DFT results

When MgRh6B4 (space group P-6m2) is calculated with r2SCAN meta-GGA, the theoretical band gap is 0.00 eV. When CsK(OH)2·6H2O (space group Amm2) is calculated with r²SCAN+rVV10, the density is 2.44 g/cm³, the energy above competing phases is 22 meV/atom and the cohesive energy is 3.58 eV/atom. When SrSn2As2 (space group R-3m) is calculated with r2SCAN meta-GGA, the highest vibration at Γ, without the longitudinal shift is 194 cm⁻¹, the lowest optical vibration is 60 cm⁻¹ and the frequency of Sr in step with its own copies is 103 cm⁻¹. We ran HSE06@PBE on a two-dimensional (2D) nanosheet of Bi2Te3 (space group R-3m) (layer count 1) and found that its surface ionization energy is 5.61 eV. As measured, Bi2Te3 (R-3m) has a surface ionisation energy of 5.3 eV (photoemission threshold). When Li3Mn2Sb3O12 (space group P1) is calculated with r²SCAN+U, the volume is 11.1 Å³ per atom. We ran EAM (force field) on body-centered cubic Nb (uniaxial strain ∥ [110]: -1%) and found that its energy relative to the unstrained cell is 0.591 meV/atom and its uniaxial stress, positive in tension is -1.060 GPa. We ran PBE+D3(BJ) on Sr4TeS3 (space group Pm-3m) and found that its electron effective mass is 0.37 electron masses. When Si2O3Cl2 (space group P321) is calculated with r²SCAN+rVV10, the magnetic moment is 0.00 μB per atom. We ran PBE+U on MnO (space group P63/mmc) and found that its volume is 11.5 Å³ per atom. Measurements on MnO (Fm-3m) find a volume of 10.98 Å³/atom (diffraction). When Sr3VHO4 (space group Pmmm) (double counting: following, kelvin: 600) is calculated with PBEsol+DMFT at 600 K, paramagnetic, the paramagnet's gap by DMFT is 0.0 eV, the paramagnet's largest lasting local moment along one axis by DMFT is 1.9 μB and the largest instantaneous local moment along one axis by DMFT is 2.21 μB. When Cs2CdI4 (space group C222_1) is calculated with HSE06 hybrid DFT, the theoretical band gap is 4.08 eV. We ran r2SCAN meta-GGA on KIn(CO3)2 (space group Pbcn) and found that its magnetic moment is 0.00 μB per atom. When ZnAl2P4 (space group Pna2_1) is calculated with r2SCAN meta-GGA, the energy above competing phases is 67 meV/atom. We ran r2SCAN meta-GGA on TiNb2 (space group C2/m) and found that its volume is 17.7 Å³ per atom. When Bi2Cu7S7 (space group R3m) is calculated with r2SCAN meta-GGA, the density is 6.08 g/cm³, the energy above competing phases is 48 meV/atom, the cohesive energy is 3.54 eV/atom and the states at Fermi level is 0.26 per eV per atom. We ran r²SCAN, averaged at 300 K on CdSiN2 (space group I-42d) and found that its mean hole mass is 1.15 mₑ. When Mn2TiO4 (space group Fddd) is calculated with r²SCAN+U, the largest altermagnetic splitting is 0.70 eV, the mean altermagnetic splitting is 0.135 eV and the lead of the best altermagnetic order over the best other is 10.7 meV per magnetic atom. We ran r2SCAN meta-GGA on PbHfO3 (space group R3c) and found that its density is 10.11 g/cm³, its energy above competing phases is 18 meV/atom and its cohesive energy is 6.30 eV/atom. We ran r2SCAN meta-GGA on BaAgO2 (space group P4/mmm) and found that its least plasma energy over polarisations is 0.41 eV, its share of sunlight that a flat surface absorbs is 55 %, its plasmonic quality −ε1/ε2 at 633 nm is 0.00, its reflectance at 633 nm is 44 %, its transmittance of daylight through a film 10 nm thick is 89 % and its contrast of the reflectance between polarisations at 633 nm is 45 points. When CsPbPS4 (space group Pnma) is calculated with derived from perturbation theory for the dielectric response (r²SCAN), the largest principal refractive index is 2.36 and the mean Born charge of Pb is 3.31 e. When NaTaH6 (space group P4/nbm) is calculated with DFT (PBE), the density is 5.42 g/cm³, the energy above competing phases is 15 meV/atom, the cohesive energy is 2.92 eV/atom and the states at Fermi level is 0.09 per eV per atom. We ran MACE-MPA-0 (machine-learned potential) on RuCuTi2 (space group P4/mmm) (remark: without LO-TO splitting) and found that its highest zone-center phonon is 272 cm⁻¹. When CoTeO4 (space group I4_1md) is calculated with r²SCAN+U, the magnetic moment is 0.00 μB per atom. When SnHfO2S (space group P4/mmm) is calculated with DFT (PBEsol), the electron effective mass is 0.12 electron masses.